In the gas phase, Ca has an electron affinity of 0.025 eV as a free atom. Tables give the electron affinity of C as 1.26 eV. In the gas phase, Pd has an electron affinity of 0.56 eV as a free atom. The element Os has an electron affinity of 1.08 eV. What is the electron affinity of Na? It is 0.55 eV. He has no positive electron affinity: its atomic anion is unbound.